Laboratory data

| compound | unit cell volume [Å³], lab-measured |
|---|---|
| Na3AlS3 (P21/c, Z = 8, diffraction) | 1240 |
| MnBi (α (low-temperature phase), P63/mmc, Z = 2, 298 K) | 97 |
| Na4Li5B3O9 (C2/c, Z = 4, diffraction) | 840 |
| SO2F2 (P41212, Z = 4) | 313 |
| Pu5Ir3 (I4/mcm, Z = 4, diffraction) | 694 |
| KBrF6 (K[AsF6] type, R-3, hexagonal axes, 24 atoms per cell, single crystal, 100 K, single-crystal XRD) | 350 |
| MgB4Os3 (Cmcm, Z = 4, diffraction) | 337 |
| NaCaVO4 (Cmcm, Z = 4, diffraction) | 386 |